First-principles data

Within EAM (force field), orthorhombic Pt2NiCo in No. 47 (superlattice, 2/2 stacking) is found to have a volume of 12.7 Å³ per atom.
Within HSE06 hybrid DFT, tetragonal ScAg2BO4 in No. 82 is found to have a volume of 12.2 Å³ per atom.
Within r2SCAN meta-GGA, orthorhombic SnIn2Ir2RuY3 in No. 38 is found to have a volume of 21.1 Å³ per atom.
Within r2SCAN meta-GGA, rhombohedral Hf48Li in No. 155 (NM calculation) is found to have a volume of 22.1 Å³ per atom.
Within r2SCAN+rVV10, orthorhombic Ga2CaTe4 in No. 66 is found to have a volume of 31.1 Å³ per atom.
orthorhombic Al4Cu3Ni in No. 65 was studied in DFT (PBEsol), where its volume equals 12.5 Å³ per atom.
Within r2SCAN meta-GGA, tetragonal Sr2LiIO6 in No. 87 is found to have a volume of 12.4 Å³ per atom.
Within r2SCAN+rVV10, C4H16N10O6S in P-1 is found to have a volume of 8.6 Å³ per atom. As measured, C4H16N10O6S (P-1) has a volume of 8.96 Å³/atom (120 K, diffraction).
rhombohedral Bi2Se3 in No. 167 was studied in r2SCAN+rVV10, where its volume equals 30.9 Å³ per atom. In the lab, Bi2Se3 (R-3m) shows a volume of 28.38 Å³/atom (diffraction).
orthorhombic Al5Pt2Ni2Si3 in No. 42 was studied in MACE-MPA-0 (machine-learned potential), where its volume equals 15.6 Å³ per atom.
monoclinic Cd4SeS2Te in No. 6 was studied in r2SCAN meta-GGA, where its volume equals 28.5 Å³ per atom.
orthorhombic BiSc5Se4 in No. 71 (under biaxial strain of -1% in the (001) plane) was studied in r2SCAN meta-GGA, where its volume equals 21.5 Å³ per atom.
rhombohedral BiCsSTe in No. 160 was studied in DFT-LDA, where its volume equals 33.6 Å³ per atom.
LuCoI in P-3m1 was studied in r2SCAN+rVV10, where its volume equals 25.2 Å³ per atom.
Within r2SCAN+U+rVV10, monoclinic YbFeO2H2Cl2 in No. 8 is found to have a volume of 14.3 Å³ per atom.
Within r2SCAN meta-GGA, La2Ni3AgGa4 in P-4m2 is found to have a volume of 18.2 Å³ per atom.
Within r2SCAN meta-GGA, tetragonal NdLiOSe in No. 129 is found to have a volume of 18.3 Å³ per atom.
tetragonal Ta2PbO6 in No. 123 (under uniaxial strain of +0.75% in the [001] direction) was studied in DFT (PBEsol), where its volume equals 13.8 Å³ per atom.
cubic TaRb3Te4 in No. 217 (under biaxial strain of +3.6% in the (001) plane) was studied in HSE06 hybrid DFT, where its volume equals 47.1 Å³ per atom.
Cs2CaCl2I2 in I4/mmm was studied in r2SCAN+D4, where its volume equals 40.6 Å³ per atom.
Within r2SCAN meta-GGA, AgTiS2 in P63/mmc is found to have a volume of 19.2 Å³ per atom.
Within r2SCAN meta-GGA, cubic RuLiRb2F6 in No. 225 is found to have a volume of 14.0 Å³ per atom.
cubic CuPt7 in No. 225 (under uniaxial strain of +2% in the [111] direction) was studied in GFN1-xTB (tight binding), where its volume equals 16.8 Å³ per atom. When unstrained CuPt7 (Fm-3m) is measured, the volume is 14.77 Å³/atom (diffraction).
Within r2SCAN meta-GGA, tetragonal Pt9FeNb2 in No. 123 is found to have a volume of 15.4 Å³ per atom.